Calculated properties

We ran DFT-r2SCAN on SrNi2Ga2 (space group P4/nmm) and found that its imaginary part of the interband dielectric function at 0.5 eV is 91, its imaginary part of the interband dielectric function at 0.75 eV is 52, its imaginary part of the interband dielectric function at 1 eV is 32, its imaginary part of the interband dielectric function at 1.25 eV is 25, its imaginary part of the interband dielectric function at 1.5 eV is 20 and its imaginary part of the interband dielectric function at 2 eV is 13.

When olivine magnesium orthosilicate is calculated with DFT-r2SCAN, the S11 at 0 K is 5.86 1/TPa, the S22 at 0 K is 4.97 1/TPa, the S33 at 0 K is 3.40 1/TPa, the S12 at 0 K is -1.53 1/TPa, the S13 at 0 K is -0.86 1/TPa and the S23 at 0 K is -0.72 1/TPa.

We ran DFT-r2SCAN on Na3USn2S6 (space group C2/m) and found that its hull distance is 26 meV/atom, its cohesive energy per atom is 3.96 eV per atom, its density is 4.31 g/cm³ and its ΔEf with SOC is -1.217 eV per atom.

We ran DFT-r2SCAN on CrBON (space group Pmc21) and found that its root-mean-square displacement of oxygen atoms along a at 298 K is 0.061 Å, its root-mean-square displacement of oxygen atoms along b at 298 K is 0.057 Å, its O c-axis RMS displacement at 298 K is 0.067 Å, its root-mean-square displacement of nitrogen atoms along a at 298 K is 0.058 Å, its root-mean-square displacement of nitrogen atoms along b at 298 K is 0.054 Å and its N c-axis RMS displacement at 298 K is 0.058 Å.

We ran r2SCAN+U on AlVO3 (space group Pnma) and found that its elastic constant C11 is 438 GPa, its elastic constant C12 is 203 GPa, its elastic constant C13 is 128 GPa, its elastic constant C22 is 413 GPa, its elastic constant C23 is 134 GPa and its elastic constant C33 is 398 GPa.

We ran r2SCAN+rVV10 with HSE06 band edges on tetragonal Rb2HgO2 (110)/cubic Si (110), lattice match 4 and found that its valence band discontinuity ΔEv (positive if higher in Rb2HgO2) is -2.28 eV and its conduction band discontinuity ΔEc (positive if higher in Rb2HgO2) is 0.00174 eV.

We ran DFT-HSE06 on YGe2Si6O (space group R-3m) and found that its calculated band-gap energy is 1.15 eV.

We ran r2SCAN+U on BaLuFe4O7 (space group P21) and found that its ratio of bulk to shear moduli (K/G) is 3.06, its longitudinal sound velocity vL is 5.34 km s⁻¹, its S-wave velocity VS is 2.55 km s⁻¹, its Debye velocity is 2.87 km s⁻¹, its characteristic Debye temperature Θ is 357 K and its κL,min is 1.0 W/(m·K).

When GeO2N (space group P2/m) is calculated with r2SCAN+rVV10, the in-plane electron effective mass is 0.42 m_0, the electron density-of-states effective mass is 1.1 m_0, the effective density of states in the conduction band at 300 K is 3e+19 per cm³, the spacing of the two lowest CBs is 1.75 eV, the valence-band hole effective mass is 3.3 m_0 and the in-plane mh* is 2.3 m_0.

When Mg4ZrNb3N8 (space group R-3m) is calculated with DFT-r2SCAN, the imaginary part of the interband dielectric function at 0.5 eV is 20, the imaginary part of the interband dielectric function at 0.75 eV is 3.9, the imaginary part of the interband dielectric function at 1 eV is 1.3, the imaginary part of the interband dielectric function at 1.25 eV is 0.48, the imaginary part of the interband dielectric function at 1.5 eV is 0.25 and the imaginary part of the interband dielectric function at 2 eV is 0.21.

When TiTa5 (space group Cmmm) is calculated with DFT-r2SCAN, the EFG tensor eigenvalue Vzz for Ti is 0.58 ×10²¹ V/m², the electric field gradient asymmetry η at the titanium nucleus is 0.66, the magnitude of e²qQ/h at the Ti site is 3.48 MHz and the position of the highest-frequency peak in the titanium NQR spectrum is 0.711 MHz.

When ZnGaSbS (space group R3m) is calculated with PET-OMat-S (machine-learned potential) (remark: without LO-TO splitting), the highest Γ-point phonon frequency is 286 cm-1.

We ran DFT-r2SCAN on AgMnPaS4 (space group Imma) and found that its max. atomic-sphere spin moment ms is 4.26 μ_B and its energy by which the best altermagnetic configuration is favored over the best non-altermagnetic one is -7.9 meV per magnetic atom.

We ran r2SCAN+rVV10 on RuBi4Br2 (space group C2/m) and found that its bromine 4p occupation number per atom is 5.4 and its occupied Br 4p band center relative to the valence band maximum is -2.92 eV.

When TiWCu (space group P4/nmm) is calculated with PET-OMat-S (machine-learned potential), the elastic constant C44 is 83.58 GPa, the νH is 0.304, the longitudinal wave velocity of the polycrystalline aggregate is 5.064 km s⁻¹, the transverse wave speed cT in a polycrystalline solid is 2.688 km s⁻¹ and the elastic Debye temperature θD is 364.3 K.

When Ti3Ru (space group Immm) is calculated with DFT-PBEsol, the E_form is -0.41 eV per atom.

When TlFe3Te3 (space group P21/m) is calculated with DFT-r2SCAN, the atomic volume is 24.3 Å3/atom. In the lab, TlFe3Te3 (P63/m) shows a volume of 22.84 Å³/atom (diffraction).

When 1L-ZrSe2/1L-MoSeS is calculated with r2SCAN+rVV10, the adhesion energy is 15.6 meV/Å^2, the d_interlayer is 3.41 Å and the interfacial dipole is 0.0155 eV.

When Cu4PtAl5 (space group P4/mmm) is calculated with DFT (LDA) (remark: doubtful: it includes the strain energy of another functional's geometry), the E_form is -0.34 eV per atom.

When cesium hexafluoroplatinate(IV) (space group P-3m1) is calculated with DFT-r2SCAN, the optical dielectric constant is 2.45, the ionic dielectric constant is 3.24, the refractive index n is 1.57, the linear birefringence is 0.036, the below-gap reflectance is 0.049 and the electronic polarizability αe is 13.1 Å³ per formula unit. Experimentally, it has a refractive index of 1.568 (powder, at 589 nm, in the basal plane, grain immersion in white light).

When IrRhCu2 (space group P4mm) is calculated with DFT-HSE06, the calculated band-gap energy is 0.00 eV.

We ran DFT-HSE06 on FeIr2Ga3 (space group P4/mmm) (remark: without LO-TO splitting) and found that its highest Γ-point phonon frequency is 282 cm-1.

When Vac_Se in wurtzite zinc selenide (space group P63mc) is calculated with r2SCAN with HSE06 band edges, the (0/+2) CTL above the VBM is 1.33 eV and the (0/+2) CTL below the CBM is 1.12 eV.

We ran DFT-r2SCAN on LaIr2Ge4 (space group Pnma) and found that its density of states at the Fermi energy including spin-orbit interaction is 0.26 per eV per atom.

When Cd on S's site in MgCd2S3 (space group Imm2) (site 2b at 0 0.5 0.27) is calculated with r2SCAN with HSE06 band edges, the no-phonon line energy for electron trapping by the defect in charge state +3 is 2.52 eV, the reorganisation energy λ for electron capture by a centre of charge +3 is 0.65 eV, the mean phonon energy ħω for electron capture at q = +3 is 25 meV, the lower limit of the Huang-Rhys parameter for electron capture at q = +3 is 26.4, the classical barrier height Eb for radiationless electron capture at defect charge +3 is 1.33 eV and the PL peak position for radiative electron capture by the +3 charge state is 1.86 eV.

We ran r2SCAN with HSE06 band edges on In_Sn in Ta2FePtSn2 (space group I-42d) (under the most favorable growth conditions for the defect) and found that its defect formation energy at the valence band maximum (q = 0) is 1.24 eV and its defect formation energy at the valence band maximum (q = -1) is 1.34 eV.

We ran r2SCAN with HSE06 band edges on a native vanadium interstitial in ilmenite-type CuVO3 (space group R-3) (remark: further charges may be stable) and found that its (+1/+2) CTL above the VBM is 1.02 eV, its (+1/+2) CTL below the CBM is 0.44 eV, its (-3/+1) CTL above the VBM is 1.18 eV and its (-3/+1) CTL below the CBM is 0.27 eV.

When magnesium orthogermanate (space group P-3m1) is calculated with rigid-ion Morse (force field) (remark: without LO-TO splitting), the highest Γ-point phonon frequency is 883 cm-1. Experimentally, Mg2GeO4 (Fd-3m) has a highest zone-centre phonon of 777 cm⁻¹ (powder, Raman).

When Ba2AgUS5 (space group Cmc21) is calculated with r2SCAN+rVV10, the E_form is -1.78 eV per atom.

We ran DFT-PBEsol on NaBaHfNbO6 (space group F-43m) and found that its calculated band-gap energy is 2.43 eV.

We ran DFT-r2SCAN on SrCu2Ga (space group R-3m) and found that its copper 3d occupation number per atom is 9.8, its barycentre of the filled part of the Cu 3d band referenced to the Fermi energy is -3.23 eV, its gallium 4s occupation number per atom is 1.4, its barycentre of the filled part of the Ga 4s band referenced to the Fermi energy is -6.75 eV, its gallium 4p occupation number per atom is 3.2 and its barycentre of the filled part of the Ga 4p band referenced to the Fermi energy is -2.50 eV.

When Ni2FeTe6 (space group C2/m) is calculated with r2SCAN+rVV10, the E_form is -0.17 eV per atom.